Calculated properties

β-SiC, uniaxial [110] strain of -2%; PET-MAD-S 1.6 (machine-learned potential); mean κ_lat (T = 300 K) 501.6 W/(m K); average lattice thermal conductivity of the isotopically pure crystal at 300 K 576.0 W/(m K) [experiment: unstrained SiC (β, F-43m): thermal conductivity = 4.9 W/(cm K)]
trigonal Cd2 P2 Sr1 (space group P3̄m1); PET-OMat-S (machine-learned potential); mean κ_lat (T = 300 K) 3.190 W/(m K); basal-plane (⊥ c) lattice thermal conductivity at T = 300 K 3.454 W/(m K); lattice thermal conductivity in the c direction at 300 K 2.662 W/(m K); average lattice thermal conductivity of the isotopically pure crystal at 300 K 3.250 W/(m K)
hexagonal InGaO₃, under 3 GPa pressure; PET-MAD-S 1.6+D3(BJ) (machine-learned potential); mean κ_lat (T = 300 K) 26.96 W/(m K); basal-plane (⊥ c) lattice thermal conductivity at T = 300 K 28.20 W/(m K); lattice thermal conductivity in the c direction at 300 K 24.48 W/(m K); average lattice thermal conductivity of the isotopically pure crystal at 300 K 27.10 W/(m K)
NaCl-type SrSe; PET-OMat-S (machine-learned potential); mean κ_lat (T = 300 K) 12.09 W/(m K); average lattice thermal conductivity of the isotopically pure crystal at 300 K 12.81 W/(m K)
wurtzite GaN (space group P6₃mc); PET-OMAD-S (machine-learned potential); mean κ_lat (T = 300 K) 206.1 W/(m K); basal-plane (⊥ c) lattice thermal conductivity at T = 300 K 207.8 W/(m K); lattice thermal conductivity in the c direction at 300 K 202.6 W/(m K); average lattice thermal conductivity of the isotopically pure crystal at 300 K 271.7 W/(m K) [experiment: thermal conductivity = 210 W/(m K) (hexagonal), thermal conductivity = 2 W/(cm K) (single crystal, 1e+18 carriers per cm³, in the basal plane, 298 K, n-type, laser flash), thermal conductivity = 225 W/(m K) (wurtzite, along c, low defect density, natural isotopes)]
GaAl2P3 (space group I-4m2); PET-OMat-S (machine-learned potential); mean κ_lat (T = 300 K) 40.74 W/(m K); basal-plane (⊥ c) lattice thermal conductivity at T = 300 K 46.12 W/(m K); average lattice thermal conductivity of the isotopically pure crystal at 300 K 41.62 W/(m K)
B1 ZnO; PET-OMAD-S+D3(BJ) (machine-learned potential); mean κ_lat (T = 300 K) 9.709 W/(m K); average lattice thermal conductivity of the isotopically pure crystal at 300 K 9.857 W/(m K) [experiment: ZnO (P63mc): thermal conductivity = 0.6 W/(cm K)]
cubic ZnSe, under 1 GPa pressure; DFT (PBEsol); mean κ_lat (T = 300 K) 21.42 W/(m K); average lattice thermal conductivity of the isotopically pure crystal at 300 K 22.60 W/(m K) [experiment: ZnSe (F-43m) at ambient pressure: thermal conductivity = 17.68 W/(m K) (295 K, photopyroelectric diffusivity and effusivity)]
YAl2N3 (space group P-3m1); PET-MAD-S 1.6 (machine-learned potential); mean κ_lat (T = 300 K) 8.118 W/(m K); basal-plane (⊥ c) lattice thermal conductivity at T = 300 K 7.883 W/(m K); lattice thermal conductivity in the c direction at 300 K 8.586 W/(m K); average lattice thermal conductivity of the isotopically pure crystal at 300 K 8.118 W/(m K)
CaMg2N2 (space group P-3m1); PET-OMat-S+D3(BJ) (machine-learned potential); mean κ_lat (T = 300 K) 16.28 W/(m K); basal-plane (⊥ c) lattice thermal conductivity at T = 300 K 17.50 W/(m K); lattice thermal conductivity in the c direction at 300 K 13.86 W/(m K); average lattice thermal conductivity of the isotopically pure crystal at 300 K 16.79 W/(m K)
antifluorite Na₂Se (space group Fm3̄m); PET-OMAD-S (machine-learned potential); mean κ_lat (T = 300 K) 3.467 W/(m K); average lattice thermal conductivity of the isotopically pure crystal at 300 K 3.497 W/(m K)
zinc-blende AlAs (space group F-43m); DFT (PBEsol); mean κ_lat (T = 300 K) 73.38 W/(m K); average lattice thermal conductivity of the isotopically pure crystal at 300 K 73.38 W/(m K) [experiment: thermal conductivity = 0.91 W/(cm K)]
zincblende GaP (space group F4̄3m), -1.5% isotropic strain within the (001) plane; PET-OMAD-S (machine-learned potential); mean κ_lat (T = 300 K) 104.0 W/(m K); basal-plane (⊥ c) lattice thermal conductivity at T = 300 K 101.1 W/(m K); lattice thermal conductivity in the c direction at 300 K 109.7 W/(m K); average lattice thermal conductivity of the isotopically pure crystal at 300 K 116.7 W/(m K) [experiment: GaP (F-43m): thermal conductivity = 110 W/(m K) (298 K, undoped); unstrained GaP (F-43m): thermal conductivity = 100 W/(m K) (300 K), thermal conductivity = 79 W/(m K)]
antifluorite Na₂S (space group Fm3̄m), under 8 GPa pressure; PET-MAD-S 1.6 (machine-learned potential); mean κ_lat (T = 300 K) 21.68 W/(m K); average lattice thermal conductivity of the isotopically pure crystal at 300 K 21.80 W/(m K)
zincblende BeS (space group F4̄3m), under 3 GPa pressure; PET-OMAD-S (machine-learned potential); mean κ_lat (T = 300 K) 243.4 W/(m K); average lattice thermal conductivity of the isotopically pure crystal at 300 K 277.8 W/(m K)
2H delafossite CuInO₂, under 2 GPa pressure; PET-MAD-S 1.6+D3(BJ) (machine-learned potential); mean κ_lat (T = 300 K) 15.64 W/(m K); basal-plane (⊥ c) lattice thermal conductivity at T = 300 K 14.64 W/(m K); lattice thermal conductivity in the c direction at 300 K 17.66 W/(m K); average lattice thermal conductivity of the isotopically pure crystal at 300 K 15.88 W/(m K)